Calculated properties

Calculations on Eu₆TeO₁₂ (No. 148) with r²SCAN yield a mean Bader charge (Eu) of 2.06 e, a mean Bader charge (Te) of 3.39 e and a mean Bader charge (O) of -1.31 e.
Calculations on Ti5CN4 (R-3m) with r²SCAN yield a highest phonon frequency of 702 cm-1, a mean phonon frequency of 404 cm-1, a Debye temperature of the mean phonon frequency of 776 K, a widest phonon gap of 108 cm-1, a zero point energy of 75.2 meV/atom and an isochoric specific heat at 298 K of 0.587 J/(g K).
Calculations on LiO (lithium peroxide) (No. 136) with LDA yield a lowest optical phonon at the zone centre (negative if imaginary) of 98.69 cm⁻¹, a mean electronic relative permittivity of 2.608, a long-wavelength refractive index (mean over directions) of 1.615 and a birefringence (extraordinary less ordinary index) of -0.151.
Calculations on Fr₂O₂ (francium peroxide) (No. 71) with r²SCAN with spin–orbit coupling yield a valence spin splitting of 0.00 meV, a valence spin splitting coefficient α of 0.00 eV Å, a conduction spin splitting of 0.00 meV and a conduction spin splitting coefficient α of 0.00 eV Å.
With r²SCAN, we obtain for GaTi₄AsN₂ (No. 187) a calculated band gap of 0.0 eV.
With HSE06, we obtain for Hᵢ in Al₂Te₅ (No. 12) a transition level above valence band (+1/-1) of 0.53 eV and a transition level below conduction band (+1/-1) of 0.90 eV.
Calculations on AlGa₃In₄Ba₂ (No. 115) with r²SCAN yield an electrons per atom (filled shells, Ba 5p) of 5.9, a band centre from the Fermi level (filled shells, Ba 5p) of -14.08 eV, an electrons per atom (filled shells, In 5s) of 1.1, a band centre from the Fermi level (filled shells, In 5s) of -5.89 eV, an electrons per atom (filled shells, In 5p) of 2.2 and a band centre from the Fermi level (filled shells, In 5p) of -3.19 eV.
With r²SCAN, we obtain for La2NbRh4As3 (P-4m2) a states at the Fermi level per eV per atom of its element (La 5d) of 0.31, a states at the Fermi level per eV per atom of its element (La 4f) of 0.060, a states at the Fermi level per eV per atom of its element (Nb 4d) of 0.42, a states at the Fermi level per eV per atom of its element (Rh 4d) of 0.34, a states at the Fermi level per eV per atom of its element (As 4s) of 0.008 and a states at the Fermi level per eV per atom of its element (As 4p) of 0.16.
Calculations on cubic niobium-tin (+0.8% [001] uniaxial strain) with HSE06 yield a volume of 18 Å³ per atom. Experimentally, unstrained Nb3Sn (Pm-3n) has a volume of 18.42 Å³/atom (diffraction).
Calculations on Ba₂GeO₄ (barium orthogermanate) (No. 14) with r²SCAN yield a highest polar longitudinal frequency of 798 cm-1.
Calculations on MgAu2In (Pmmn) with r²SCAN yield an energy of formation of -0.4 eV per atom.
With r²SCAN+rVV10, we obtain for PuAgCsCl₆ (No. 163) a calculated band gap of 0.6 eV.